Calculated properties

DFT-r2SCAN run on trigonal Hf2ZrC3 [#164] finished: cell volume per atom = 12.7 Å³ per atom
PET-MAD-S 1.6 (machine-learned potential) run on trigonal ScCuS2 [#156] finished: cell volume per atom = 18.2 Å³ per atom [lab value: volume = 18.40 Å³/atom (diffraction)]
DFT-r2SCAN run on orthorhombic AgP3H6 [#24] finished: cell volume per atom = 16.9 Å³ per atom
r2SCAN+rVV10 run on trigonal Tl2TeO3 [#147] finished: cell volume per atom = 20.8 Å³ per atom [lab value: Tl2TeO3 (Pban): volume = 20.07 Å³/atom (diffraction)]